Computed values

r2SCAN with spin–orbit coupling gives Ca2Ir2Si (C2/c) (remark: The undoped crystal's own electrons and holes change the coefficient by 10 μV/K or more up to 10²¹ per cm³ at 300 K, up to 10²¹ at 600 K and up to 10²¹ at 900 K, and the second set's often at heavier doping and lower temperature too. Those values, of which some even have their sign reversed, hang on the overlap, and on giving electrons and holes the same relaxation time. HSE06 gives these bands no gap) a undoped Seebeck coefficient (third, 300 K) of -6 μV/K, a undoped Seebeck coefficient (third, 600 K) of -8 μV/K and a undoped Seebeck coefficient (third, 900 K) of -4 μV/K.
r2SCAN+rVV10 predicts that PtSbSe4 (C2/m) has a mean Bader basin volume (Pt) of 17.7 Å³, a mean Bader basin volume (Sb) of 19.7 Å³ and a mean Bader basin volume (Se) of 26.6 Å³.
DFT-HSE06 predicts that Bi2CoMnO6 (C2/c) has a sizes of the largest moments within atomic spheres (Mn) of 2.74 μB and a sizes of the largest moments within atomic spheres (Co) of 2.59 μB.
DFT-r2SCAN predicts that ytterbium arsenate (I41/amd) (T/K = 300) has a lattice thermal conductivity (a) of 8.5 W/(m K), a lattice thermal conductivity (b) of 8.5 W/(m K) and a lattice thermal conductivity (c) of 10 W/(m K).
r2SCAN with HSE06 band edges gives titanium-site nickel in STO (Imma) (remark: further charges may be stable; By its imaginary polar vibration the perfect crystal would distort at 0 K, and these numbers are for the undistorted form) a zero phonon line (electron capture at charge 0) of 1.90 eV, a relaxation energy (electron capture at charge 0) of 0.94 eV, a mean phonon energy (electron capture at charge 0) of 77 meV, a lower bound on the Huang Rhys factor (electron capture at charge 0) of 12.1 and an emission peak if radiative (electron capture at charge 0) of 0.97 eV.
r2SCAN+rVV10 predicts that the (100) facet of Bi3AsSe3 (P21/m) (Se-terminated, with Bi beneath, from the bulk band edges) has a surface electron affinity of 4.58 eV.
Experiment gives TaSe2 (P63/mmc) a work function of 5.5 eV (film, 4 layers, in-situ ultraviolet photoemission). r2SCAN+rVV10 gives the (0001) facet of 6R-tantalum diselenide (R3m) (Se-terminated, with Ta beneath) a work function of 5.49 eV.
r2SCAN+rVV10 gives Mo(110) on a ZrN(001) substrate a work of separation of 3.27 J/m², a work of adhesion (at most twice the metal's surface energy) of 3.27 J/m², a contact angle of 92 degrees and a spacing of 2.30 Å.